Calculated properties

barium zirconium borate in #167 by r2SCAN meta-GGA => ρ_calc 4.37 g/cc, energy of cohesion 6.89 eV per atom
Sr2CaC3S in P21 by BEEF-vdW => net magnetic moment μ 0.00 μB/atom
Ga2PdMg6 in #189, wavelength: 300, thickness: 10 by GGA-PBEsol => minimum ħω_p over polarizations 5.03 eV, principal plasma energy ratio ħω_p,mid/ħω_p,max 0.86, spectral reflectance at 300 nm 76 %, plasmonic quality factor −ε_1/ε_2 at 300 nm 2.12, L* value 91, colour coordinate a* 0.00
zinc-blende ZnSe, +1% (001) biaxial strain by AM05 => cell volume per atom 23.3 Å3/atom [observed: unstrained ZnSe (F-43m): volume 22.55 Å³/atom (diffraction)]
lanthanum tantalate in #88 by r2SCAN meta-GGA => enthalpy of formation -3.51 eV per atom
Ta3NdS6 in #182 by GGA-PBE => ρ_calc 6.95 g/cc, energy relative to competing phases -69 meV atom⁻¹
BiIO4 in #20 by r2SCAN+rVV10 => net magnetic moment μ 0.00 μB/atom
GaInAs2 in #156 by PBE0 (remark: doubtful: the run may have ended in a false, metastable or unconverged electronic or spin state) => calculated VBM–CBM gap 0.46 eV [observed: Ga0.5In0.5As (alloy): band gap 0.8 eV (polycrystal, 100 K, direct, n = 5e16 to 2.5e18 cm-3, photoconductivity)]
Mg2PbI6 in #162 by HSE06+D3 => calculated smallest direct band-gap energy E_g,dir 3.53 eV, ρ_calc 5.28 g/cc, energy relative to competing phases 54 meV atom⁻¹
Hf8Sr3Li2N12 in #166, wavelength: 633, thickness: 10 by r2SCAN meta-GGA => minimum ħω_p over polarizations 0.74 eV, principal plasma energy ratio ħω_p,mid/ħω_p,max 1, width of the transparency window above the lowest plasmon 0.02 eV, spectral reflectance at 633 nm 22 %, plasmonic quality factor −ε_1/ε_2 at 633 nm 0.12, L* value 39
trigonal iron thiogallate by r2SCAN meta-GGA => enthalpy of formation -0.72 eV per atom
Al2KGe2 in #139 by r2SCAN meta-GGA => ρ_calc 3.22 g/cc, energy of cohesion 3.33 eV per atom, density of states at the Fermi level 0.30 per eV per atom
Re2TeSe3 in #2 by r2SCAN+rVV10 => net magnetic moment μ 0.00 μB/atom
HfWRe in Imma by r2SCAN meta-GGA => enthalpy of formation -0.32 eV per atom
Cu2LuLi2Si2 in #166 by r2SCAN meta-GGA => enthalpy of formation -0.44 eV per atom
ferric chloride in #71 by r2SCAN+U+rVV10 => ρ_calc 3.02 g/cc, energy relative to competing phases 63 meV atom⁻¹ [observed: FeCl3 (R-3): density 2.898 g/cm³ (298 K)]
Zr6CCl14 in #64 by r2SCAN+rVV10 => ρ_calc 3.47 g/cc, energy relative to competing phases -93 meV atom⁻¹, energy of cohesion 5.09 eV per atom
PbSi11 in #156, in the GeSi11 lattice by MACE-MPA-0 (machine-learned potential) => compression modulus 98 GPa
HfMoN2 in P-6m2, neutral N vacancy (next to 2 Hf and 3 Mo), 32-atom cell, from the pure elements by DFT-LDA (remark: doubtful: it includes the strain energy of another functional's geometry) => formation enthalpy 2.44 eV
LiI in Fm-3m, -0.75% biaxial strain in the (001) plane by GGA-PBE => calculated minimum direct energy gap 4.519 eV [observed: unstrained LiI (NaCl structure, Fm-3m): band gap 6.1 eV]
Ga4PAsSb2 in #121 by GGA-PBEsol => VRH shear modulus G 36.88 GPa, E_VRH 92.20 GPa, c11 96.50 GPa, c12 43.87 GPa, c13 43.73 GPa, c33 97.25 GPa
NaTeF5 in Cm by r2SCAN meta-GGA => energy relative to competing phases 16 meV atom⁻¹
RuBaPF in #129 by GGA-PBE => enthalpy of formation -2.04 eV per atom
CdI2-type hafnium diselenide by rev-vdW-DF2 => directionally averaged hole effective mass (harmonic mean) 0.240 m_0
Hf2CN in P-3m1 by r2SCAN meta-GGA => basal-plane resistivity scaling figure of merit (ρ_0λ) 22.29 10⁻¹⁶ Ω m², product of resistivity and electron mean free path along the c direction 8.311 10⁻¹⁶ Ω m²
GaZn2CuTe4 in #121 by HSE06 hybrid DFT => calculated VBM–CBM gap 1.70 eV
RbTi2NbBi4 in C2/m by r2SCAN, from the Fermi surface => average plasma frequency 2.16 eV
AgTl2SbTe4 in #121 by r2SCAN+rVV10 => ρ_calc 7.49 g/cc, energy relative to competing phases 58 meV atom⁻¹, energy of cohesion 2.74 eV per atom
B3NP2 in #44, +3% (100) biaxial strain by GGA-PBEsol => d_max from N to its first coordination shell 1.738 Å, strain perpendicular to the (100) plane -0.675 %
BaHI in P4/nmm by r2SCAN, of the electrons alone => index of refraction (n) 2.037, birefringence 0.005
Pb2Hg2TmNa3 in #224 by r2SCAN meta-GGA (remark: 4f moments left out) => net magnetic moment μ 0.00 μB/atom
InBPSb in R3m, +3% biaxial strain in the (0001) plane by GGA-PBEsol => effective mass of electrons 0.18 m_0